First-principles data

According to r2SCAN, Cs2Ba2PuO6 in C2/m has an energy above hull of 41 meV/atom, a cohesive energy of 4.90 eV/atom, a density of 5.69 g/cm³ and a formation energy with spin-orbit coupling of -2.608 eV/atom.

At the r2SCAN level, Ca2SiO4 in P21/c shows a rms displacement at 298 K (Ca, a) of 0.077 Å, a rms displacement at 298 K (Ca, b) of 0.080 Å, a rms displacement at 298 K (Ca, c) of 0.081 Å, a rms displacement at 298 K (Si, a) of 0.069 Å, a rms displacement at 298 K (Si, b) of 0.069 Å and a rms displacement at 298 K (Si, c) of 0.070 Å.

At the r2SCAN+rVV10 with HSE06 band edges level, a Sm substitutional on Ag in K2AgSbS4 in Pnn2 (crystallographic site 2a located at 0, 0, 0.51) (remark: further charges may be stable; 4f levels left out) shows a transition level above valence band (+2/+1) of 0.80 eV, a transition level below conduction band (+2/+1) of 1.40 eV, a transition level above valence band (+1/0) of 0.86 eV and a transition level below conduction band (+1/0) of 1.34 eV.

At the PBE level, corundum-type Co4Nb2O9 shows a formation energy of -1.56 eV per atom.

At the r2SCAN with HSE06's shift level, amorphous Sn62In21Al17 oxide (remark: a learned potential made the glass) shows a refractive index at 633 nm of 2.046.

According to r2SCAN+rVV10, rock-salt lithium fluoride (100) on cubic SnF3(100), fit 2 has a work of separation of 0.359 J/m², a shortest distance across of 1.93 Å and an interface dipole of -0.687 eV.

According to r2SCAN+D4, Ba2BeN2 in I4/mmm has a lowest optical phonon at the zone centre (negative if imaginary) of 71.36 cm⁻¹.

At the r2SCAN+U level, Ca6NpO8 in Fm-3m shows a mean Bader charge (Ca) of 1.55 e, a mean Bader charge (Np) of 2.32 e and a mean Bader charge (O) of -1.45 e.

At the r2SCAN, harmonic level, Sc4Zn3In in R-3m shows a top of the phonon spectrum by r2SCAN of 260 cm⁻¹, a lowest phonon among the waves that double the cell (negative if imaginary) by r2SCAN of 51 cm⁻¹, a ratio of the lowest phonon gap's upper edge to its lower (1 if there is no gap) by r2SCAN of 1, a root-mean-square displacement of Zn along one axis at 0 K by r2SCAN of 0.05 Å, a mean frequency of Zn's vibrations by r2SCAN of 117 cm⁻¹ and a mean force constant of Zn by r2SCAN of 60 N/m.

According to PBEsol, Cu8Ru in I4/mmm has an elastic constant C33 of 213.8 GPa, an elastic constant C44 of 93.76 GPa, a Poisson's ratio (Hill average) of 0.364, a longitudinal speed of sound in a polycrystal of 5.134 km/s, a transverse speed of sound in a polycrystal of 2.372 km/s and an elastic Debye temperature of 351.1 K.

At the r2SCAN level, K2OsO2(OH)4 in I4/mmm shows a calculated least direct gap of 0.47 eV and a calculated band gap with spin-orbit coupling of 0.52 eV.

According to PBEsol, Fe5GaAl2 in I4/mmm has a density of states within about 0.4 eV of the Fermi level of 1.035 states/eV per atom, a spin polarisation near the Fermi level of -28.38 % and a largest spin moment on one atom of 2.173 μB.

According to rev-vdW-DF2, orthorhombic HoCoO3 has a lattice constant a of 5.470 Å, a lattice constant b of 7.327 Å and a lattice constant c of 5.081 Å. In the lab, it shows a = 5.416, b = 7.375, c = 5.144 Å (diffraction, on the paper's own axes).

According to r2SCAN, the (100) surface of CsLiMgS2 in I-4m2 (8.3 Å film) has a surface ionization energy of 5.28 eV.

According to r2SCAN+rVV10 with HSE06 band edges, an Y substitutional on Th in BaThBr6 in Pmma (growth conditions giving the lowest defect formation energy) (remark: further charges may be stable) has a formation energy with Fermi level at valence band top (charge 0) of 1.60 eV and a formation energy with Fermi level at valence band top (charge -1) of 2.58 eV.

According to r2SCAN+rVV10, C3H7ClFN in P21/c has an electrons per atom (filled shells, Cl 3p) of 5.7, a band centre from the valence band top (filled shells, Cl 3p) of -0.44 eV, an electrons per atom (filled shells, F 2p) of 5.3 and a band centre from the valence band top (filled shells, F 2p) of -4.77 eV.

At the r2SCAN level, a random alloy of Cu2CdSi0.875Ge0.125S4 in Pmn21 shows a volume of 19.2 Å³ per atom.

According to r2SCAN + spin-orbit coupling, holes in the valence band of ε-InSe (remark: The undoped crystal's own electrons and holes change the coefficient by 10 μV/K or more up to 10¹⁸ per cm³ at 900 K, and the second set's often at heavier doping and lower temperature too. Those values hang on the gap, and on giving electrons and holes the same relaxation time. r2SCAN usually makes a gap too narrow. HSE06 gives these bands a gap of 1.13 eV) has a Seebeck coefficient at 300 K (doping 1e+18 per cm³) of 418 μV/K, a Seebeck coefficient at 300 K (doping 1e+19 per cm³) of 228 μV/K and a Seebeck coefficient at 300 K (doping 1e+20 per cm³) of 79 μV/K.

At the PET-MAD-S 1.6 (machine-learned potential) level, Bi2O2Se in I4/mmm (under uniaxial strain of +0.75% in the [100] direction) shows a volume of 18.6 Å³ per atom. Experiment gives unstrained Bi2O2Se (I4/mmm) a volume of 18.49 Å³/atom (diffraction).

At the r2SCAN level, Ba4Ru3O10 in I4/mmm shows a magnetic moment of 0.36 μB per atom.

At the HSE12 level, ordered SnS0.2Se0.6Te0.2 in R3m shows a calculated band gap of 0.39 eV.

According to r2SCAN, CuPdF4 in C2/m has a volume of 12.8 Å³ per atom.

According to HSE06, ZrS(100) in P4/nmm (16.1 Å thick film) has a density of states within about 0.2 eV of the Fermi level of 0.394 states/eV per atom.

According to r2SCAN, Ba2TaO4 in I4/mmm has a phonon-limited resistivity at 300 K of 34.0 μΩ cm.

According to r2SCAN+rVV10, C12H26Cl4N2O2Pt in P-1 has a bulk modulus of 10 GPa.

According to r2SCANh, Tl4CdI6 in P4/mnc has a calculated least direct gap of 2.98 eV. In experiments on it, the band gap is 2.8 eV (direct).

At the r2SCAN+rVV10 level, Li2Pb5Cl12 in C2/m shows a formation energy of -1.55 eV per atom.

At the r2SCAN+rVV10 level, C4H4ClNOS in P21/c shows an electron mass (at 19° from [10−1]) of 1.8 m_e, an electron mass (at 2° from [101]) of 8.5 m_e and an electron mass (along b) of 18 m_e.

At the r2SCAN level, YCoSn3 in Cmmm shows a nearest neighbours (Co–Sn) of 2.41 Å and a nearest neighbours (Y–Sn) of 3.29 Å.

At the r2SCAN level, Co19Si8B4 in C2 shows a formation energy of -0.33 eV per atom.

At the r2SCAN level, V7Ga in I4/mmm shows a log moment slope with log volume of 3.65 and a hydrostatic bulk modulus of 158 GPa.

At the MACE-MPA-0 (machine-learned potential) level, La4NiPt3Si4 in C2 (at 1.5 GPa) shows a lowest optical phonon at the zone centre (negative if imaginary) of 59.51 cm⁻¹.